Simulation summary

## wurtzite GaN (P63mc), Al on Ga's site next to Sc on Ga's site
HSE06 results
binding energy for Fermi level at the valence band maximum (> 0 is attractive): 0.03 eV
binding energy for Fermi level in the middle of the gap (> 0 is attractive): 0.03 eV
binding energy for Fermi level at the conduction band minimum (> 0 is attractive): 0.03 eV
binding energy for neutral pair from neutral constituents (> 0 is attractive): 0.03 eV

## Sr4Hf1.429Ti1.571O10 (I4/mmm), random substitutional alloy
r2SCAN results
enthalpy of formation: -3.47 eV per atom

## Al5HfRu (P4/mmm)
r2SCAN results
shear modulus μ: 76.1 GPa
modulus of elasticity: 190 GPa
Poisson ratio: 0.25
calculated density: 5.89 g cm⁻³
incompressibility K: 124 GPa
universal anisotropy index (5G_V/G_R + K_V/K_R − 6): 0.14

## kesterite Cu2MgSe4Sn
r2SCAN+SOC results
remark: The undoped crystal's own electrons and holes change the coefficient by 10 μV/K or more up to 10¹⁸ per cm³ at 300 K, up to 10¹⁹ at 600 K and up to 10²⁰ at 900 K, and the second set's often at heavier doping and lower temperature too. Those values, of which some even have their sign reversed, hang on the gap, and on giving electrons and holes the same relaxation time. r2SCAN usually makes a gap too narrow. HSE06 gives these bands a gap of 0.93 eV
S (undoped, τ ∝ 1/DOS, 300 K): -353 μV/K
S (undoped, τ ∝ 1/DOS, 600 K): -159 μV/K
S (undoped, τ ∝ 1/DOS, 900 K): -103 μV/K

## BiO2Pr2(101) surface (I4/mmm), half a plane of Bi termination above O
r2SCAN results
Δz of surface Bi (positive away from the slab center): -0.68 Å

## YSc2InN4 (P4mm), +2.25% biaxial strain in the (001) plane
PBEsol results
calculated minimum vertical band gap: 0.368 eV

## NbS (P-3m1), point defect O_S, 1 in 18
PBEsol results
substitution energy: -0.42 eV

## MgRu6Zr5(01-13) surface (P-3m1)
r2SCAN results
work function φ: 4.07 eV

## Mo3S6Se2W (P-6m2)
r2SCAN+rVV10 results
convex hull distance ΔE_hull: 26 meV atom⁻¹
energy of cohesion: 5.08 eV per atom
calculated density: 6.09 g cm⁻³
E_form (SOC): -0.881 eV per atom

## double perovskite AlH6K2Li, at 1.5 GPa
QSGW results
calculated E_g: 5.82 eV

## Eu5O7S6V3 (Pmmn)
HSE06 results
calculated spin-resolved band gap (one channel): 2.18 eV

## O2Sr (Immm), on the lattice of CaO2
MACE-MPA-0 (machine-learned potential) results
wavenumber of the lowest-lying optical phonon at the Brillouin zone centre (negative if imaginary): 258.5 cm-1

## Al2GaN3 (I-4m2)
MS2 results
remark: doubtful
m_h* (harmonic average over directions): 0.594 m_0

## KRbNa2Se2 (P4mm)
PET-OMat-S+D3(BJ) (machine-learned potential) results
average volume per atom: 29.1 Å3/atom

## magnesium oxide (100) with a Hf2Ge(211) overlayer
r2SCAN+rVV10 results
remark: this method failed a lab check: work of separation
ideal work of separation: 1.06 J/m^2

## MgMnO12V4 (C2)
HSE06 results
magnitude of the largest Mn magnetic moment within atomic spheres: 4.13 μ_B

## cochromite (CoCr2O4)
PBEsol+U results
remark: without LO-TO splitting
maximum zone-center phonon frequency (no LO-TO splitting): 664 cm-1
measured: highest zone-centre phonon 687.6 cm⁻¹ (single crystal, 300 K, Raman)

## BaO9Si3Sn (P-6c2)
r2SCAN results
compression modulus: 119 GPa

## Au3Li (Pm-3m)
r2SCAN results
shortest Li–Au distance: 2.85 Å

## RuY2Zn4 (P4/nmm)
r2SCAN results
400–700 nm absorption cross section per volume of a sphere in water in the small-particle limit: 13 μm²/μm³
700–1350 nm absorption cross section per volume of a sphere in water in the small-particle limit: 3.6 μm²/μm³

## CrO4Y (I4122)
r2SCAN+U results
average second-order on-site IFC of Y atoms: 197 N/m
average second-order on-site IFC of Cr atoms: 732 N/m
average second-order on-site IFC of O atoms: 230 N/m

## AlGeSe (R-3m)
r2SCAN+D4 results
compression modulus: 35 GPa

## Ti4MnPd3 (P4/mmm)
MACE-MPA-0 (machine-learned potential) results
average volume per atom: 15.0 Å3/atom

## Ca3Ce2P6Pu (C2/m)
HSE06 results
calculated E_g: 0.80 eV

## Hf6VBi2 (P-62m)
r2SCAN results
DOS(E_F) (with SOC): 0.55 per eV per atom

## CeNbO6Ra2 (C2/m)
r2SCAN+U shifted to the HSE06 gap results
long-wavelength refractive index: 2.04
high-frequency dielectric constant ε_∞: 4.16
index of refraction n for 589 nm light: 2.09
long-wavelength birefringence: 0.005
birefringence Δn at 589 nm: 0.008
E_onset (direct absorption, α = 1/μm): 4.69 eV

## PdSSn (Pca21), electron carriers
r2SCAN+SOC results
remark: The undoped crystal's own electrons and holes change the coefficient by 10 μV/K or more up to 10¹⁸ per cm³ at 300 K, up to 10¹⁹ at 600 K and up to 10²⁰ at 900 K, and the second set's often at heavier doping and lower temperature too. Those values hang on the gap, and on giving electrons and holes the same relaxation time. r2SCAN usually makes a gap too narrow. HSE06 gives these bands a gap of 0.33 eV
thermoelectric power (TEP) at 600 K with doping of 1e+18 per cubic centimetre: -90 μV/K
thermoelectric power (TEP) at 600 K with doping of 1e+19 per cubic centimetre: -153 μV/K
thermoelectric power (TEP) at 600 K with doping of 1e+20 per cubic centimetre: -181 μV/K
thermoelectric power (TEP) at 600 K with doping of 1e+21 per cubic centimetre: -72 μV/K

## ordered Sr0.75Ca0.25O (Pm-3m)
r2SCAN results
average volume per atom: 16.4 Å3/atom

## junction between InAs1−xPx (x = 0.8125) and InxAl1−xP (x = 0.8125) grown on InAs0.1875P0.8125(110)
HSE06+SOC results
band offset CBM(In0.8125Al0.1875P) − CBM(InAs0.1875P0.8125): 0.218 eV
band offset VBM(InAs0.1875P0.8125) − VBM(In0.8125Al0.1875P): 0.124 eV
calculated bandgap of InAs0.1875P0.8125: 1.16 eV
calculated bandgap of In0.8125Al0.1875P: 1.50 eV

## BaCF (C2/m), +2.4% biaxial strain in the (001) plane
r2SCAN+D3(BJ)-ATM results
wavenumber of the lowest-lying optical phonon at the Brillouin zone centre (negative if imaginary): 56.98 cm-1
⟨ε_∞⟩: 2.764
directionally averaged long-wavelength refractive index: 1.663

## Ag3Al4 (Imm2)
r2SCAN results
real part of the dielectric constant at a wavelength of 633 nm: -19
absorptive part ε_2 of the complex permittivity for 633 nm light: 24

## NpO2I (P21/m)
r2SCAN+rVV10 results
convex hull distance ΔE_hull: 193 meV atom⁻¹
energy of cohesion: 5.60 eV per atom
calculated density: 7.31 g cm⁻³
E_form (SOC): -2.625 eV per atom